{"formula": "rhombohedral Ga2Mg3O6", "sg": "R3m", "xc": "PBEsol", "Voigt–Reuss–Hill shear modulus [GPa]": 47.40, "E_Hill [GPa]": 128.7, "elastic constant C11 [GPa]": 220.8, "elastic constant C12 [GPa]": 146.0, "elastic constant C13 [GPa]": 94.67}
{"formula": "CsRb2NpF8", "sg": "I-4m2", "xc": "r²SCAN+U", "calculated E_gap [eV]": 1.62}
{"formula": "orthorhombic As2Ca3InN", "sg": "Immm", "case": "holes", "xc": "r²SCAN + SOC", "remark": "The undoped crystal's own electrons and holes change the coefficient by 10 μV/K or more up to 10¹⁹ per cm³ at 300 K, up to 10²⁰ at 600 K and up to 10²⁰ at 900 K, and the second set's often at heavier doping and lower temperature too. Those values, of which some even have their sign reversed, hang on the gap, and on giving electrons and holes the same relaxation time. r2SCAN usually makes a gap too narrow. HSE06 gives these bands a gap of 0.02 eV", "maximum power factor divided by relaxation time at 300 K [×10¹⁰ W/(m K² s)]": 6.0, "maximum power factor divided by relaxation time at 600 K [×10¹⁰ W/(m K² s)]": 20, "maximum power factor divided by relaxation time at 900 K [×10¹⁰ W/(m K² s)]": 35}
{"formula": "orthorhombic Au3Bi2Sn", "sg": "Cmcm", "case": "119Sn Mössbauer parameters", "xc": "r²SCAN+rVV10", "δIS (Sn, rel. to CaSnO3 or SnO2) [mm/s]": 2.32, "Sn quadrupole splitting [mm/s]": 0.25, "EFG tensor eigenvalue Vzz for Sn [×10²¹ V/m²]": -2.71, "ηQ(Sn)": 0.92}
{"formula": "monoclinic CdHg2Se3", "sg": "Cc", "xc": "r²SCAN + SOC", "remark": "The undoped crystal's own electrons and holes change the coefficient by 10 μV/K or more up to 10¹⁹ per cm³ at 300 K, up to 10²⁰ at 600 K and up to 10²⁰ at 900 K, and the second set's often at heavier doping and lower temperature too. Those values, of which some even have their sign reversed, hang on the gap, and on giving electrons and holes the same relaxation time. r2SCAN can close a real gap", "intrinsic σ/τ at 300 K [×10¹⁸ per Ω m s]": 0.58, "intrinsic σ/τ at 600 K [×10¹⁸ per Ω m s]": 1.5, "intrinsic σ/τ at 900 K [×10¹⁸ per Ω m s]": 2.8}
{"formula": "tetragonal CuNiVZn", "sg": "P4mm", "xc": "r²SCAN", "position of the reflectivity dip [nm]": 400, "reflectance R(λ_dip) [%]": 52}
{"formula": "triclinic C18H12Br4", "sg": "P-1", "case": "+2.4% biaxial strain in the (001) plane", "xc": "HSE06+D3", "lattice parameter a [Å]": 7.508, "lattice parameter b [Å]": 7.717, "c [Å]": 8.954, "crystallographic density Dx [g/cm3]": 1.960, "⟨dNN⟩ [Å]": 1.233, "shortest bond length from H to its first coordination sphere [Å]": 1.081}
{"formula": "film of Zr on ZnO(0001)", "xc": "r²SCAN", "interfacial energy γ [J/m²]": -6.87}
{"formula": "tetragonal MoNb14Sn", "sg": "P4/mmm", "xc": "r²SCAN", "shear modulus [GPa]": 25.9, "modulus of elasticity [GPa]": 74.2, "Poisson ratio": 0.43, "crystallographic density Dx [g/cm3]": 8.70, "modulus of hydrostatic compression [GPa]": 175, "universal anisotropy": 3.3}
{"formula": "rhombohedral CrO6Y3", "sg": "R-3", "xc": "HSE06", "calculated direct gap Eg^dir [eV]": 5.04}
{"formula": "orthorhombic Au2BaMg5", "sg": "Immm", "xc": "r²SCAN", "enthalpy of formation [eV/atom]": -0.46}
{"formula": "orthorhombic Ga3NSb2", "sg": "Pmm2", "xc": "HSE06", "calculated E_gap [eV]": 0.00}
{"formula": "monoclinic O6ScV2", "sg": "Cm", "xc": "DFT (HSE06)", "HSE06 generalized Kohn–Sham gap underlying the G₀W₀ calculation [eV]": 1.99}
{"formula": "Ca3Mg4Si4", "sg": "Immm", "xc": "r²SCAN", "Ca 3d PDOS at EF (states/eV/Ca atom)": 0.15, "Si 3p PDOS at EF (states/eV/Si atom)": 0.11}
{"formula": "Ni8RuRh2", "sg": "C2/m", "xc": "r²SCAN", "plasma energy [eV]": 4.02, "Fermi-surface rms average of vF [×10⁵ m/s]": 2.66, "resistivity–mean free path product (ρλ) [×10⁻¹⁶ Ω m²]": 10.1, "lowest Drude plasma frequency [eV]": 3.87, "maximum plasma frequency [eV]": 4.21, "resistivity scaling figure of merit ρλ for the best axis [×10⁻¹⁶ Ω m²]": 9.04}
{"formula": "orthorhombic SnTa", "sg": "Cmmm", "xc": "HSE06", "density of electronic states g(E) within roughly 0.4 eV on either side of the Fermi level [states/eV per atom]": 0.410}
{"formula": "tetragonal MgO4V2", "sg": "I41/amd", "case": "In-on-Mg substitution (In_Mg), 1 in 4", "xc": "r²SCAN+D3(BJ)", "remark": "not the ground state", "substitution energy [eV]": 3.52}
{"formula": "hexagonal Ga4Mg7", "sg": "P-6m2", "xc": "r²SCAN", "ħω_p (intraband, unscreened) [eV]": 5.41, "smallest principal Drude plasma energy ħω_p [eV]": 3.95, "ħω of the lowest plasmon [eV]": 12.96, "−ε′/ε″ (633 nm)": 0.25, "opaque-surface solar absorptance α_sol [%]": 29, "luminous transmittance T_lum for a 10 nm thin film [%]": 9}
{"formula": "orthorhombic BaPd2Zn", "sg": "Pmmn", "xc": "r²SCAN", "R at λ = 450 nm [%]": 41, "R at λ = 550 nm [%]": 48, "R at λ = 633 nm [%]": 53, "R at λ = 650 nm [%]": 54}
{"formula": "orthorhombic Co2Nb", "sg": "Immm", "xc": "PET-OMat-S (machine-learned potential)", "lowest optical-branch frequency at the BZ center (negative for an imaginary mode) [cm-1]": 145.1}
{"formula": "rhombohedral AuHf2Zn16", "sg": "R3m", "xc": "r²SCAN", "ħω_p (intraband, unscreened) [eV]": 4.04, "smallest principal Drude plasma energy ħω_p [eV]": 3.98, "ħω of the lowest plasmon [eV]": 13.22, "opaque-surface solar absorptance α_sol [%]": 40, "luminous transmittance T_lum for a 10 nm thin film [%]": 17, "width of the hyperbolic frequency range [eV]": 0.00}
{"formula": "triclinic C16H26O2S2", "sg": "P-1", "xc": "r²SCAN+rVV10 shifted to the HSE06 gap", "refractive index n (λ → ∞)": 1.72, "high-frequency relative permittivity": 2.95, "refractive index n (λ = 589 nm)": 1.75, "long-wavelength birefringence": 0.197, "Δn(589 nm)": 0.226, "Abbe value": 31}
{"formula": "tetragonal Ga3Ni4Sn2", "sg": "I4/mmm", "xc": "PBEsol", "shear modulus [GPa]": 25, "modulus of elasticity [GPa]": 68}
{"formula": "triclinic C16H30N4O2S2", "sg": "P-1", "xc": "r²SCAN+rVV10", "nearest-neighbour bond length d(H–N) [Å]": 1.02, "nearest-neighbour bond length d(C–H) [Å]": 1.09, "nearest-neighbour bond length d(C–O) [Å]": 1.23, "nearest-neighbour bond length d(C–N) [Å]": 1.34, "nearest-neighbour bond length d(C–S) [Å]": 1.67}
{"formula": "cubic Co2MnSn", "sg": "Fm-3m", "case": "Co 2p core level, reference: CoTe2, in space group 164", "xc": "r²SCAN", "binding energy with respect to EF [eV]": 777.79, "ΔBE [eV]": -0.27, "initial-state term of the binding energy shift ΔEB [eV]": -0.16, "final-state contribution to the core-level shift [eV]": -0.11}
{"formula": "orthorhombic Se", "sg": "Cmcm", "xc": "LDA", "calculated lowest direct bandgap [eV]": 1.015, "measured": "Se (P3221): smallest direct gap = 1.95 eV (at an unstated temperature)"}
{"formula": "2H-S2W", "case": "+0.75% uniaxial strain along [11-20]", "xc": "r²SCAN+rVV10", "volume [Å3/atom]": 18.1, "measured": "unstrained S2W (P63/mmc): volume = 17.68 Å³/atom (diffraction)"}
{"formula": "rhombohedral Al3FeO6", "sg": "R3", "xc": "HSE06", "calculated direct gap Eg^dir [eV]": 4.05, "crystallographic density Dx [g/cm3]": 4.36, "E_compound − E_competing phases [meV per atom]": 30}
{"formula": "tetragonal AuPd12Sn3", "sg": "P4/mmm", "xc": "r²SCAN", "average Pd Bader charge [e]": -0.21, "average Au Bader charge [e]": -0.19, "average Sn Bader charge [e]": 0.89}
{"formula": "tetragonal Ag2MnS4Sn", "sg": "I-42m", "xc": "HSE06", "volume [Å3/atom]": 20.7}
{"formula": "rhombohedral La2MgO6Ru", "sg": "R-3", "case": "(10-11) slab, O termination above LaO, O and Ru and, on the other side, Mg termination above O", "xc": "r²SCAN", "surface energy γ̄ (mean of top and bottom surfaces) [J/m²]": 1.71, "directionally averaged mean tensile surface stress f [N/m]": -0.9}
{"formula": "rhombohedral Br6Cu2Hf", "sg": "R-3", "xc": "r²SCAN+rVV10", "mh* (ab plane) [m0]": 1.1, "hole effective mass along c [m0]": 43}